Computed values

Ce2O2Cl5 (Cmmm), -0.75% biaxial strain in the (010) plane
functional: PBEsol
energy difference ΔE with respect to the unstrained lattice: 1.092 meV atom⁻¹
mean in-plane normal stress in the tension-positive convention: -1.073 GPa

intermetallic Sc4Mg5Ag (P4/mmm)
functional: r²SCAN
magnetic moment: 0.00 μ_B/atom

Na2GeTeS4 (I-4)
functional: r²SCAN
Ge 4s PDOS per atom integrated over occupied states: 1.2
occupied Ge 4s band center relative to the valence band maximum: -10.03 eV
Ge 4p PDOS per atom integrated over occupied states: 2.2
Te 5s PDOS per atom integrated over occupied states: 1.9
occupied Te 5s band center relative to the valence band maximum: -10.44 eV
Te 5p PDOS per atom integrated over occupied states: 3.6

MnH2Te2 (C2/m)
functional: r2SCAN+rVV10
DOS at the Fermi level (SOC included): 0.23 per eV per atom

MgHg3S4 (P-43m), Hg vacancy
functional: r2SCAN+rVV10 with HSE06 band edges
remark: further charges may be stable
(4+/2+) CTL above the VBM: 0.28 eV
(4+/2+) CTL below the CBM: 1.09 eV
(2+/0) CTL above the VBM: 0.63 eV
(2+/0) CTL below the CBM: 0.74 eV
(0/2−) CTL above the VBM: 0.73 eV
(0/2−) CTL below the CBM: 0.64 eV

Na2PtF6 (P321)
functional: r²SCAN
stiffness coefficient c11: 54.1 GPa
stiffness coefficient c12: 28.2 GPa
stiffness coefficient c13: 29.2 GPa
stiffness coefficient c33: 35.7 GPa
stiffness coefficient c44: 16.6 GPa
stiffness coefficient c14: -0.3 GPa

Ta0.222Cr0.778Si2 (P6_222), randomly substituted solid solution
functional: r²SCAN
mean first-shell distance R for Ta–Si pairs: 2.59 Å
mean first-shell distance R for Cr–Si pairs: 2.54 Å

CoGeF6 (R-3)
functional: r2SCAN+U
cell volume per atom: 11.9 Å³ per atom

PtSi3P2 (P1), (20-3) surface, ending in 0.5 Si (out of PtSi2P) over SiP
functional: r²SCAN
work function: 4.75 eV

calcium copper antimonide CaCuSb (P6_3/mmc), neutral Sb vacancy, 24-atom cell, from the pure elements
functional: r²SCAN
formation energy: 3.81 eV

barium aluminum oxide BaAl4O7 (Pmn2_1)
functional: r²SCAN
mean Ba on-site force constant: 60 N/m
mean Al on-site force constant: 474 N/m
mean O on-site force constant: 293 N/m

L12 CrNi3
functional: AM05
average DOS within approximately ±0.4 eV of the Fermi level: 1.275 states/eV per atom
spin polarisation in the vicinity of the Fermi level: 66.51 %
maximum spin magnetic moment on a single atom: 2.088 μB

barium bismuth indium selenide Ba2BiInSe5 (Cmc2_1), Bi vacancy, in the growth that favours it most
functional: r2SCAN+rVV10 with HSE06 band edges
remark: further charges may be stable
formation energy at the VBM for charge state +3: 0.66 eV
formation energy at the VBM for charge state +1: 0.88 eV
formation energy at the VBM for charge state -1: 2.62 eV
formation energy at the VBM for charge state -2: 3.46 eV
formation energy at the VBM for charge state -3: 4.39 eV

Ta2CoNiIr2Zn2 (P-4m2)
functional: r²SCAN
density of states at the Fermi level: 0.44 per eV per atom

C13H16N2O2 (Cc)
functional: r2SCAN+rVV10
splitting of the top two valence bands: 0.00 eV

K4H(OH)3 (R3m)
functional: r²SCAN
magnetic moment: 0.00 μ_B/atom

lead tin sulfide PbSnS2 (Amm2)
functional: r2SCAN+rVV10
softest optical mode frequency at q = 0 (negative if unstable): -91.77 cm^-1

GdCuGe (P63/mmc)
functional: PET-OMat-S (machine-learned potential)
heat of formation: -0.69 eV/atom

intermetallic Zr2PdZn (I4/mmm)
functional: r²SCAN
ωp: 5.89 eV
rms band velocity at the Fermi level: 4.85 ×10⁵ m/s
ρ0λ product: 7.45 ×10⁻¹⁶ Ω m²
minimum plasma frequency: 5.54 eV
maximum plasma energy ħω_p: 6.06 eV
ρλ along the most favorable axis: 6.77 ×10⁻¹⁶ Ω m²

BaSi2 (barium disilicide) (P6/mmm)
functional: r²SCAN
T_lum (film thickness 10 nm): 63 %
spectral width of the hyperbolic regime: 0.09 eV
avg. Im ε_inter for λ from 800 to 2500 nm: 24

cubic perovskite strontium ferrate(IV) (Pm-3m), +2% biaxial strain in the (001) plane, other dimensions held
functional: HSE06
magnetic moment: 0.80 μ_B/atom
experiment: unstrained SrFeO3 (Pm-3m): saturation moment per atom = 0.7 μB (in a saturating field, 4 K, pulsed-field magnetization along [111])

OsSb2O7 (P21/c)
functional: r2SCAN+rVV10
cell volume per atom: 11.2 Å³ per atom

HfTeO5 (P2_1/c)
functional: r²SCAN
magnetic moment: 0.00 μ_B/atom

ZrCr2 (Cmcm)
functional: r²SCAN
rigidity modulus: 47.1 GPa
elastic modulus: 118 GPa
Poisson's ratio: 0.26
density ρ: 6.50 g/cm^3
bulk modulus: 81.0 GPa
elastic anisotropy (universal index): 0.25
experiment: ZrCr2 (phase not stated): density = 6.8 g/cm³; ZrCr2 (C15, Fd-3m): bulk modulus = 162 GPa